DFT results

With r²SCAN, we obtain for NaTaS₂ (space group P6₃/mmc) a shear modulus G of 57.2 GPa and a modulus of elasticity in tension of 141 GPa. With r2SCAN+rVV10, we obtain for Ba₂PdTe₄ (space group Immm) a smallest eigenvalue of the plasma frequency tensor of 1.36 eV, a solar absorptance of a flat surface of 50 %, a quasi-static Q_LSPR (−ε1/ε2) at 633 nm of 0.00 and an optical reflectivity at a wavelength of 633 nm of 56 %. Calculations on C (space group Fd-3m) with PBEsol yield a G_VRH of 526.0 GPa, a VRH Young's modulus of 1136 GPa, an elastic tensor component C11 of 1069 GPa, an elastic tensor component C12 of 141.5 GPa and an elastic tensor component C44 of 572.3 GPa. As measured, it has a shear modulus of 535 GPa (diamond, isotropic average), a Young's modulus of 1141 GPa (diamond, indenter tip), a C11 of 1076 GPa (diamond, single crystal, 298 K, adiabatic), a C12 of 125.2 GPa (cubic, 298 K) and a C44 of 578 GPa (single crystal, 300 K). Calculations on LiMg₂InTe₄ (space group Pmn2₁) with r2SCAN+rVV10 yield a magnetic moment of 0.00 μB per atom. With r2SCAN+rVV10, we obtain for KTaCl₆ (space group Pmmn) a mass per unit volume of 3.06 g/cc and a crystal binding energy relative to isolated atoms of 3.98 eV/atom. Calculations on Al₂SeS (space group R3m) with LDA yield an elastic tensor component C13 of 10.53 GPa, an elastic tensor component C33 of 35.25 GPa, an elastic tensor component C44 of 9.19 GPa and a ν (Hill average) of 0.246. With r²SCAN, we obtain for chalcopyrite AgInS2 (space group I-42d) an average electron effective mass of 0.13 m_e. With r²SCAN, we obtain for PdBe2 (space group Pnma) a shear modulus G of 68 GPa and a modulus of elasticity in tension of 179 GPa.